HSE06 predicts that BiNaO6Sc2 in R3 (at 16 GPa) has a lowest ω_opt(Γ) (< 0 if imaginary) of 172.6 cm⁻¹.
r2SCAN gives Lu3MgN in Pm-3m (remark: without LO-TO splitting) a highest optical phonon frequency at Γ of 355 cm⁻¹.
r2SCAN gives Sc7SnS5 in Cmcm a shear elastic modulus of 46.9 GPa, a modulus of elasticity in tension of 121 GPa, a ν of 0.29, a D_calc of 3.96 g/cm3, a B of 96.7 GPa and an elastic anisotropy (universal index) of 0.61.
r2SCAN gives COSc2 in Pmmn a Sc 3d electron count per atom (filled states) of 1.6, a mean energy of the filled scandium 3d states measured from the Fermi level of -2.84 eV, a C 2p electron count per atom (filled states) of 3.5, a mean energy of the filled carbon 2p states measured from the Fermi level of -1.60 eV, an O 2p electron count per atom (filled states) of 5.0 and a mean energy of the filled oxygen 2p states measured from the Fermi level of -5.11 eV.
r2SCAN gives AlTi4Si2N8 in R3m a D_calc of 4.29 g/cm3, an atomisation energy per atom of 6.25 eV atom⁻¹ and a D(E_F) of 0.212 per eV per atom.
HSE06 + SOC predicts that electrons in CuAlTe2 in I-42d has a 600 K Seebeck coefficient when doped to 1e+18 carriers per cubic centimeter of -658 μV/K, a 600 K Seebeck coefficient when doped to 1e+19 carriers per cubic centimeter of -461 μV/K, a 600 K Seebeck coefficient when doped to 1e+20 carriers per cubic centimeter of -273 μV/K and a 600 K Seebeck coefficient when doped to 1e+21 carriers per cubic centimeter of -116 μV/K.
r2SCAN predicts that BaO12Sc2Se4 in P-1 has a C45 of 4.5 GPa, a C46 of -3.6 GPa and a C56 of 10.4 GPa.
r2SCAN gives YMgGa4 in Immm an yttrium electric field gradient (V_zz) of 2.90 ×10²¹ V/m², an electric field gradient asymmetry η at the yttrium nucleus of 0.49, a magnesium electric field gradient (V_zz) of 1.63 ×10²¹ V/m², an electric field gradient asymmetry η at the magnesium nucleus of 0.04, a magnitude of e²qQ/h at the Mg site of 7.85 MHz and a highest ν_NQR(Mg) of 2.35 MHz.
r²SCAN with HSE06 band edges gives Al_Li in AlLi3N2 in Ia-3 (in the growth limit that most favours this defect) (remark: further charges may be stable) a formation energy with the Fermi level at midgap of 0.61 eV.
r²SCAN+rVV10 gives C16H14AuI3N2S4 in P2_1/m a hull distance of 180 meV atom⁻¹, an atomisation energy per atom of 4.68 eV atom⁻¹, a D_calc of 2.84 g/cm3 and a formation energy per atom including spin-orbit coupling of -0.022 eV atom⁻¹.
r²SCAN+rVV10 gives fcc Cu(111) covered by fcc Pd(111), fit 2 a W_sep of 3.81 J m-2, a shortest nearest-neighbour distance across the interface of 2.39 Å and a contact potential of 0.316 eV.
HSE06 + SOC predicts that Cu2HfTe3 in C2/m has an intrinsic Seebeck coefficient at 300 K of 237 μV/K, an intrinsic Seebeck coefficient at 600 K of 77 μV/K and an intrinsic Seebeck coefficient at 900 K of 26 μV/K.
r²SCAN+rVV10 gives ε-GaTe in P-6m2 a B/G ratio of 1.54, a speed of longitudinal sound waves of 3.01 km s⁻¹, a S-wave velocity V_S of 1.78 km s⁻¹, a mean sound velocity v_m of 1.97 km s⁻¹, a Debye characteristic temperature of 188 K and a minimum lattice thermal conductivity κ_min of 0.38 W/m-K. In experiments on GaTe (monoclinic, C2/m), the Debye temperature is 158 K.
r²SCAN+D3(BJ) gives stibnite (S3Sb2) a lowest ω_opt(Γ) (< 0 if imaginary) of 23.87 cm⁻¹.
HSEsol gives Li2NaP2Sc in P-3m1 a volume per atom of 16.3 Å³ per atom.
r²SCAN+rVV10 gives ClNdSe in Pnma an electron effective mass m_n* (density of states) of 2.8 mₑ, an effective density of states in the conduction band at 300 K of 1.2e+20 cm^-3, an energy of the next conduction band above the lowest one of 0.07 eV, a m_h* of 0.52 mₑ, an effective hole mass for density of states calculations of 1.4 mₑ and a valence-band effective DOS at 300 K of 4.1e+19 cm^-3.
r2SCAN predicts that Ba2IrPtSn4 in Amm2 has a B_0 of 62 GPa.
HSE06 gives Zn vacancy in Zn2TeSe in Cm (site 2a at 0 0 0) a (0/-2) thermodynamic transition level above the valence band edge of 0.35 eV and a (0/-2) thermodynamic transition level below the conduction band edge of 1.75 eV.
r2SCAN gives C2La4N5 in C2/m a reflectance trough wavelength of 530 nm and a reflectivity at the bottom of the spectral dip of 22 %.
r2SCAN predicts that the (100) surface plane of Cu4MgY in F-43m (a half-occupied layer of Mg termination above 2 Cu) has a surface energy σ of 1.46 J m-2.
r2SCAN predicts that ZrRhSi in P21/m has a volume per atom of 16.0 Å³ per atom.
r²SCAN+U gives Cr2HoO8Y in F222 a valence-band effective DOS at 300 K of 5.4e+20 cm^-3, a VB1–VB2 splitting in the spin channel of the VBM of 0.00 eV and a splitting between the highest spin-up and highest spin-down valence states of 2.09 eV.
r²SCAN+rVV10 gives W (uniaxial strain ∥ [111]: -0.5%) a volume per atom of 15.6 Å³ per atom. Measurements on unstrained W (Im-3m) find a volume of 15.85 Å³/atom (298 K, diffraction).
HSE06 + SOC predicts that electron transport in ordered Sr0.8Ca0.2Te in I4/mmm has a 900 K Seebeck coefficient when doped to 1e+18 carriers per cubic centimeter of -616 μV/K, a 900 K Seebeck coefficient when doped to 1e+19 carriers per cubic centimeter of -418 μV/K, a 900 K Seebeck coefficient when doped to 1e+20 carriers per cubic centimeter of -226 μV/K and a 900 K Seebeck coefficient when doped to 1e+21 carriers per cubic centimeter of -74 μV/K.